Calculated properties

| Compound | Space group | System | Method | Remark | Result | expt. |
|---|---|---|---|---|---|---|
| As2S2Se | P21/c | sheet, 2 layers | r²SCAN+D3(BJ) | - | hole mass (harmonic mean over directions) 2.328 m_e | - |
| TlBr₃ | C2/m, no. 12 | - | r²SCAN+rVV10 | - | electron mass within layers 0.71 m_e; electron density of states mass 0.64 m_e; effective density of conduction states at 300 K 1.3e+19 per cm³; distance to the next conduction band 0.43 eV; hole mass 2.3 m_e; hole mass within layers 3.5 m_e | - |
| In₃Te₂ | R3̄m, no. 166 | at a pressure of 1 GPa | r2SCAN meta-GGA | - | density of states within about 0.2 eV of the Fermi level 0.309 states/eV per atom | - |
| MoRh₂Pt₄ | C2/m, no. 12 | - | r2SCAN meta-GGA | - | field gradient Vzz (Mo) -1.52 ×10²¹ V/m²; quadrupole coupling size (Mo) 0.809 MHz; highest NQR line (Mo) 0.232 MHz; field gradient Vzz (Rh) -2.85 ×10²¹ V/m²; field gradient's asymmetry (Rh) 0.69 | - |
| Mg₃OsO₆(32̄1̄2) surface | R3̄, no. 148 | - | r2SCAN meta-GGA | - | work function 5.42 eV | - |
| fcc copper(100) on a rhombohedral RbTmO₂(101̄4) substrate, coincidence cell 3 | - | - | r²SCAN+rVV10 | this method failed a lab check: work of separation | work of separation 0.898 J/m² | - |
| Fe4NiGe2 | R-3m | - | r²SCAN + spin-orbit coupling | - | orbital moments (spins along c, Ni) 0.010 μB; orbital moments (spins along a, Ni) 0.010 μB | - |
| CoNi₂ZnN | P4/mmm, no. 123 | - | r2SCAN meta-GGA | - | elastic constant (C11) 363 GPa; elastic constant (C12) 131 GPa; elastic constant (C13) 122 GPa; elastic constant (C33) 415 GPa; elastic constant (C44) 81.8 GPa; elastic constant (C66) 61.4 GPa | - |
| Y2Ru3Ir | P63/mmc | - | r2SCAN meta-GGA | metallic, and in good metals electrons carry most of the heat | bulk over shear modulus 3.24; longitudinal sound speed 5.02 km/s; transverse sound speed 2.34 km/s; mean sound speed 2.64 km/s; Debye temperature 302 K; minimum lattice thermal conductivity 0.80 W/(m K) | - |
| B3 MgO | - | - | DFT-LDA | without LO-TO splitting | highest zone-center phonon 522 cm⁻¹ | MgO (rocksalt, Fm-3m): highest zone-centre phonon 396 cm⁻¹ (single crystal, 300 K, infrared spectroscopic ellipsometry) |
| LaRu₂–germanium(100) interface | - | - | r2SCAN meta-GGA | - | interface energy -1.39 J/m² | - |
| Cmc21 BaMgF4(010) on P42/mnm SnO2(100) | - | - | r²SCAN+rVV10 | - | work of separation 0.39 J/m²; shortest distance across 2.26 Å; interface dipole -0.79 eV | - |
| BaSrZnN₂ | I4mm, no. 107 | - | r2SCAN meta-GGA | - | static dielectric constant 24.1 | - |
| Ca₂Ni₃AlGe₄ | P4̄m2, no. 115 | - | r2SCAN meta-GGA | - | volume 16.7 Å³ per atom | - |
| Ti3WN4 | Pm-3m | N 1s core level, reference: TiN, in space group 225 | r2SCAN meta-GGA | - | binding energy from the Fermi level 397.57 eV; binding energy shift 0.40 eV; initial state part of the shift 0.46 eV; screening part of the shift -0.06 eV | - |
| RhPdNi2Ge2 | P4mm | - | PET-OMat-S (machine-learned potential) | - | formation energy -0.44 eV per atom | - |
| Ba₂LaS₃ | P3̄m1, no. 164 | - | r²SCAN+rVV10 | - | nearest neighbours (La–S) 2.97 Å; nearest neighbours (Ba–S) 3.13 Å | - |
| Zr₂InN MAX phase | - | at T = 600 K | r2SCAN meta-GGA | - | median speed (heat carriers along the best direction) 1.7 km/s; median lifetime (heat carriers along the best direction) 5.1 ps | - |
| silica(100) (I4̄2d)/cubic indium phosphide (110) interface | - | - | r²SCAN+rVV10 with HSE06 band edges | - | valence offset (film less substrate) -3.90 eV; conduction offset (film less substrate) 2.55 eV | - |
| Ti5Co2Pd13 | P4/m | double counting: fixed, bands: pbesol, kelvin: 600 | PBEsol+DMFT at 600 K with a fixed double counting, paramagnetic | - | paramagnet's gap by DMFT 0.0 eV; mass enhancement by DMFT 1.56; electronic heat capacity coefficient γ by DMFT, per formula unit 32.5 mJ/(mol K²); paramagnet's largest lasting local moment along one axis by DMFT 0.48 μB; largest instantaneous local moment along one axis by DMFT 1.61 μB | - |
| Y₄COS₂ | P2/m, no. 10 | - | r2SCAN meta-GGA | - | states at the Fermi level 0.31 per eV per atom | - |
| C9H14CdKN3O10 | P-1 | - | r²SCAN+rVV10 | - | energy above hull 97 meV/atom; cohesive energy 4.67 eV/atom; density 2.21 g/cm³ | - |
| SrCuScTe3 | Cmcm | - | derived from AMSET without the carriers' screening of phonons (r²SCAN's bands fitted to HSE06's, with spin-orbit coupling), and from the phonons' Boltzmann equation (r²SCAN+rVV10) | - | peak figure of merit with holes at 600 K for the lattice scaled from 300 K 0.283 | - |
| C16H10BrF3N2O | P-1 | - | r²SCAN+rVV10 | - | distance to the next valence band 0.00 eV | - |